| compound | space group | system | theory | remark | result | measured |
|---|---|---|---|---|---|---|
| Tl2In | I4/mmm | - | r²SCAN | - | volumetric mass density 10.04 g/cm3; formation energy with respect to competing phases 18 meV per atom; cohesive energy 2.18 eV atom⁻¹; total density of states (TDOS) at E$_{F}$ 0.41 per eV per atom | - |
| NiGeAs | #31 | - | r²SCAN | - | formation enthalpy -0.19 eV atom⁻¹ | - |
| LiMgCoH$_{6}$ | #129 | - | r²SCAN | - | volumetric mass density 2.48 g/cm3; cohesive energy 2.79 eV atom⁻¹ | - |
| periclase (MgO) | - | uniaxial strain ε = +1.6% along [001] | PET-OMAD-S (machine-learned potential) | - | V/N 9.5 Å³/atom | unstrained MgO (Fm-3m): volume 9.35 Å³/atom (300 K, diffraction) |
| InAl2Sb2As | I-4m2 | - | GGA-PBEsol | - | lowest zone-center optical phonon frequency (negative if imaginary) 45.00 cm-1; isotropic average of the lattice thermal conductivity tensor at 300 K 10.31 W/(m K); lattice thermal conductivity perpendicular to the c axis at 300 K 12.28 W/(m K); average lattice thermal conductivity of the isotopically pure crystal at 300 K 10.37 W/(m K) | - |
| NbOsSb | #216 | - | r2SCAN+rVV10 | - | B$_{0}$ 201 GPa | - |
| Sn$_{2}$SeI$_{2}$ | #166 | - | r²SCAN | - | effective mass of electrons 0.30 m₀ | - |
| NaCuSiF6 | P-31c | - | r²SCAN | - | calculated min. direct gap 1.68 eV | - |
| HgGa$_{2}$Se$_{4}$ | #121 | - | r2SCAN+rVV10 | - | electron Fröhlich coupling constant α 0.45; E$_{b}$ of the large electron polaron 9.6 meV; Fröhlich coupling constant for holes 0.99; Fröhlich polaron binding energy for holes 21.6 meV; average energy of the polar LO modes 21 meV; static dielectric constant ε$_{0}$ in the Fröhlich polaron model 12.4 | - |
| Ru3Mo | Pm-3m | - | GGA-PBE | doubtful | mean Fermi velocity ⟨v$_{F}$⟩ 4.915 10⁵ m/s | - |
| CaThIr | #62 | - | r2SCAN+rVV10 | - | volumetric mass density 9.73 g/cm3; formation energy with respect to competing phases 105 meV per atom; cohesive energy 5.98 eV atom⁻¹; total density of states (TDOS) at E$_{F}$ 0.84 per eV per atom | - |
| L12 Pt$_{3}$In | - | - | GGA-PBEsol | - | V/N 15.9 Å³/atom | volume 15.86 Å³/atom (diffraction) |
| PtBiTe | #198 | - | SCAN | - | average DOS within approximately ±0.4 eV of the Fermi level 0.444 states/eV per atom | - |
| rock-salt NaBr | - | - | GGA-PBE | - | V/N 27.6 Å³/atom | volume 26.64 Å³/atom (diffraction) |
| ScIn3 | Pm-3m | on the lattice of LaIn3 | AM05 | - | mean Fermi velocity ⟨v$_{F}$⟩ 6.164 10⁵ m/s | - |
| La$_{3}$B$_{2}$N$_{3}$ | #10 | - | r²SCAN | - | highest zone-centre vibrational wavenumber excluding the longitudinal-optical (LO) shift 1237 cm-1; lowest optic-mode frequency ω$_{opt}$,min 95 cm-1; rms vibrational wavenumber 438 cm-1 | - |
| LiPt4Ga3 | P4/mmm | - | GGA-PBE | - | net magnetic moment μ 0.00 Bohr magnetons per atom | - |
| Mn$_{4}$VO$_{5}$ | #11 | - | r2SCAN+U | - | formation enthalpy -2.00 eV atom⁻¹ | - |
| antiperovskite Sr$_{3}$NSb | - | under 1 GPa | rev-vdW-DF2 | - | V/N 27.6 Å³/atom | - |
| zinc-blende GaAs | F-43m | -3% biaxial strain in the (001) plane, other dimensions held | GW (G0W0 from PBE) | - | calculated bandgap 1.52 eV | unstrained GaAs (cubic, F-43m): band gap 1.4 eV (298 K) |
| ScAu$_{4}$ | #87 | - | GGA-PBEsol | - | elastic stiffness coefficient c$_{33}$ 201.0 GPa; elastic stiffness coefficient c$_{44}$ 74.05 GPa; ν$_{VRH}$ 0.355; aggregate compressional wave velocity V$_{P}$ 3.736 km s⁻¹; isotropic aggregate V$_{S}$ 1.773 km s⁻¹; θ$_{D}$ from the mean sound velocity 230.0 K | - |
| Fe$_{3}$ScO$_{6}$ | #2 | - | r2SCAN+U | - | volumetric mass density 4.42 g/cm3; formation energy with respect to competing phases 57 meV per atom | - |
| RhGa$_{3}$ | #221 | in the RhAl$_{3}$ lattice | optB88-vdW | - | average DOS within approximately ±0.2 eV of the Fermi level 0.558 states/eV per atom | - |
| Ca2BrF2 | P4mm | - | r²SCAN | - | smallest principal plasma frequency ħω_p 0.01 eV; solar absorptance of a flat surface 76 %; plasmonic quality factor −ε$_{1}$/ε$_{2}$ at 1550 nm 1.98; reflectance at 1550 nm 57 %; reflectance difference between polarizations at 1550 nm 70 points | - |